{"compound": "Pd9GaSn2", "space_group": "I4mm, #107", "method": "MS2", "density ρ [g/cm³]": 11.39, "DOS at the Fermi level [per eV per atom]": 0.34}
{"compound": "FeCo7", "space_group": "P-6m2, #187", "method": "DFT (r2SCAN)", "density ρ [g/cm³]": 8.99, "energy relative to the most stable decomposition products [meV per atom]": 103, "cohesive energy per atom [eV atom⁻¹]": 4.67, "DOS at the Fermi level [per eV per atom]": 0.90}
{"compound": "Fe4(P4O13)(PO4)(P2O7)", "space_group": "P-1, #2", "method": "r²SCAN+U", "density ρ [g/cm³]": 3.09, "energy relative to the most stable decomposition products [meV per atom]": 29}
{"compound": "Sn8Ge3C5", "space_group": "Pm", "method": "DFT (r2SCAN)", "density ρ [g/cm³]": 6.641, "avg. NN distance r_NN [Å]": 2.193, "unit-cell parameter a [Å]": 9.154, "length of lattice vector b [Å]": 3.123, "c-axis length [Å]": 11.56, "interaxial angle β in the conventional cell [degrees]": 111.7}
{"compound": "V3Mn3C4", "space_group": "C2/m, #12", "method": "DFT (r2SCAN)", "density ρ [g/cm³]": 5.94, "energy relative to the most stable decomposition products [meV per atom]": 51, "cohesive energy per atom [eV atom⁻¹]": 5.76, "DOS at the Fermi level [per eV per atom]": 0.42}
{"compound": "ordered Sn0.5Ge0.5N", "space_group": "I-42d, #122", "method": "DFT (r2SCAN)", "density ρ [g/cm³]": 6.310, "avg. NN distance r_NN [Å]": 2.038, "unit-cell parameter a [Å]": 5.510, "c-axis length [Å]": 7.604, "⟨d_NN⟩ (Sn site, 4-fold coordination) [Å]": 2.554}
{"compound": "Li4LuMgP3", "space_group": "R3m, #160", "method": "r²SCAN+rVV10", "density ρ [g/cm³]": 3.66, "energy relative to the most stable decomposition products [meV per atom]": 33, "cohesive energy per atom [eV atom⁻¹]": 3.63}
{"compound": "HfWO4", "space_group": "Cmmm, #65", "method": "r²SCAN+U", "density ρ [g/cm³]": 9.68}
{"compound": "AgTiWO6", "space_group": "C2/c", "method": "DFT (r2SCAN)", "density ρ [g/cm³]": 6.66}
{"compound": "Sb27Sn8Se65 glass", "method": "r²SCAN+rVV10", "remark": "a learned potential made the glass", "density ρ [g/cm³]": 5.15}
{"compound": "LiMgHf2B6", "space_group": "R3m", "method": "DFT (r2SCAN)", "density ρ [g/cm³]": 6.84, "energy relative to the most stable decomposition products [meV per atom]": 38, "cohesive energy per atom [eV atom⁻¹]": 6.00, "DOS at the Fermi level [per eV per atom]": 0.16}
{"compound": "79SiO2–21CaO glass (mol%)", "method": "r²SCAN+rVV10", "remark": "a learned potential made the glass", "density ρ [g/cm³]": 2.43}
{"compound": "SrAs3", "space_group": "C2/m, #12", "method": "DFT (r2SCAN)", "density ρ [g/cm³]": 4.991, "avg. NN distance r_NN [Å]": 2.621, "unit-cell parameter a [Å]": 11.82, "length of lattice vector b [Å]": 7.903, "c-axis length [Å]": 4.842, "interaxial angle β in the conventional cell [degrees]": 113.3, "observed": "a = 9.6, b = 7.65, c = 5.86 Å (295 K, powder X-ray diffraction, on the paper's own axes)"}
{"compound": "Ag4ZnGa2", "space_group": "Immm, #71", "method": "DFT (r2SCAN)", "remark": "elastically unstable", "density ρ [g/cm³]": 8.94}
{"compound": "La2Ag8Sn2O11", "space_group": "P1, #1", "method": "r²SCAN+rVV10", "density ρ [g/cm³]": 7.38, "cohesive energy per atom [eV atom⁻¹]": 4.52}
{"compound": "BiVSiO6", "space_group": "P-6c2, #188", "method": "r²SCAN+rVV10", "density ρ [g/cm³]": 5.40, "energy relative to the most stable decomposition products [meV per atom]": 346, "cohesive energy per atom [eV atom⁻¹]": 5.39}
{"compound": "Al2CO", "space_group": "I-42d, #122", "method": "r²SCAN+rVV10", "density ρ [g/cm³]": 3.06, "energy relative to the most stable decomposition products [meV per atom]": 108, "cohesive energy per atom [eV atom⁻¹]": 5.94, "observed": "Al2CO (wurtzite type, P63mc): density 3.09 g/cm³ (X-ray density, x-ray diffraction)"}
{"compound": "tetragonal YOF", "method": "r²SCAN+U", "density ρ [g/cm³]": 5.14, "observed": "YOF (phase not stated): density 5.18 g/cm³"}
{"compound": "Zn4Mo4O15(O2)", "space_group": "Cm", "method": "DFT (r2SCAN)", "density ρ [g/cm³]": 4.73, "cohesive energy per atom [eV atom⁻¹]": 4.90}
{"compound": "21.2In2O3–42.4SnO2–36.4MgO glass (mol%)", "method": "r²SCAN+rVV10", "remark": "a learned potential made the glass", "density ρ [g/cm³]": 5.935, "elastic modulus (E) [GPa]": 122.646, "average coordination number of the cations": 5.575, "average bond length d_avg [Å]": 2.097, "formation energy [eV atom⁻¹]": -2.053}
{"compound": "CaAg2SiTe4", "space_group": "I-42m, #121", "method": "r²SCAN+rVV10", "density ρ [g/cm³]": 5.10}
{"compound": "BaAg2F4", "space_group": "I4_1/a, #88", "method": "DFT (r2SCAN)", "density ρ [g/cm³]": 5.79, "energy relative to the most stable decomposition products [meV per atom]": 46, "cohesive energy per atom [eV atom⁻¹]": 4.02}
{"compound": "NbV2Pd9", "space_group": "P4/mmm, #123", "method": "DFT (r2SCAN)", "density ρ [g/cm³]": 10.7}
{"compound": "ordered SnS0.75Te0.25", "space_group": "C2/m, #12", "method": "DFT (r2SCAN)", "density ρ [g/cm³]": 5.498, "avg. NN distance r_NN [Å]": 2.862, "unit-cell parameter a [Å]": 14.11, "length of lattice vector b [Å]": 4.207, "c-axis length [Å]": 7.184, "interaxial angle β in the conventional cell [degrees]": 98.42}